Simulation summary

Co (space group Fm-3m) / WC+SOC / density of states at the Fermi energy: 1.252 states/eV per atom / Fermi velocity averaged over the Fermi surface: 3.552 10⁵ m/s / maximum spin magnetic moment on a single atom: 1.666 Bohr magnetons [experiment: Co (cubic close-packed (fcc), nanocrystalline, Fm-3m): ordered moment = 1.8 μB (film, 21.6 nm, for Co, 300 K, SQUID magnetometry)]
HfN (space group P63/mmc, hexagonal) / PBEsol / density of states at the Fermi energy: 0.275 states/eV per atom
β-tin-type InSb (100) surface (space group I-4m2, tetragonal), t_film = 11.9 Å / PBE (remark: doubtful) / density of states at the Fermi energy: 0.442 states/eV per atom